rhombohedral strontium gadolinium oxide Sr2Gd2O5 (space group R-3m) / PET-OMat, harmonic, at constant volume, on a structure that the potential relaxed and DFT didn't / lattice specific heat C_v at 298 K (harmonic phonons, ML potential): 196.2 J/(mol K)
hexagonal rubidium scandium oxide RbScO2 (space group P63/mmc) / r²SCAN / constant-volume heat capacity at 50 K: 14.4 J/(mol K) / constant-volume heat capacity at 100 K: 38.0 J/(mol K) / constant-volume heat capacity at 200 K: 70.0 J/(mol K) / constant-volume heat capacity at 298 K: 83.6 J/(mol K) / constant-volume heat capacity at 600 K: 95.2 J/(mol K) / constant-volume heat capacity at 1000 K: 98.0 J/(mol K)
hexagonal intermetallic Y5Sn3 (space group P63/mcm) / r²SCAN / distance to the convex hull: 0.0 meV per atom / cohesive energy: 4.66 eV per atom / density of states at the Fermi level: 0.51 per eV per atom / bare electronic specific heat coefficient γ: 9.52 mJ/(mol K²) / crystal density: 5.80 g cm⁻³ / E_form (SOC): -0.868 eV per atom [expt.: formation enthalpy = -582.4 kJ/mol (calorimetry)]
orthorhombic intermetallic RuCoNi2Al4 (space group Amm2) / PBEsol+DMFT / Sommerfeld parameter γ: 13.232 mJ/(mol K²)
Ni3Pd2Pt (space group P-1) / r²SCAN / distance to the convex hull: 47 meV per atom / cohesive energy: 4.66 eV per atom / density of states at the Fermi level: 0.93 per eV per atom / bare electronic specific heat coefficient γ: 13.08 mJ/(mol K²) / crystal density: 12.39 g cm⁻³ / E_form (SOC): -0.015 eV per atom
monoclinic lead copper osmium oxide PbCuOsO5 (space group C2/c) / r2SCAN+U / distance to the convex hull: 49 meV per atom / density of states at the Fermi level: 0.06 per eV per atom / bare electronic specific heat coefficient γ: 1.12 mJ/(mol K²) / crystal density: 8.27 g cm⁻³ / E_form (SOC): -1.089 eV per atom
rhombohedral CrO8P2Tl (space group R-3) / r2SCAN+U / distance to the convex hull: 119 meV per atom / density of states at the Fermi level: 0.29 per eV per atom / bare electronic specific heat coefficient γ: 8.3 mJ/(mol K²) / crystal density: 5.02 g cm⁻³ / E_form (SOC): -2.032 eV per atom
trigonal intermetallic Ba6RhAgAu (space group P-31c) / r²SCAN / distance to the convex hull: 17 meV per atom / cohesive energy: 3.00 eV per atom / density of states at the Fermi level: 0.62 per eV per atom / bare electronic specific heat coefficient γ: 13.05 mJ/(mol K²) / crystal density: 4.83 g cm⁻³ / E_form (SOC): -0.331 eV per atom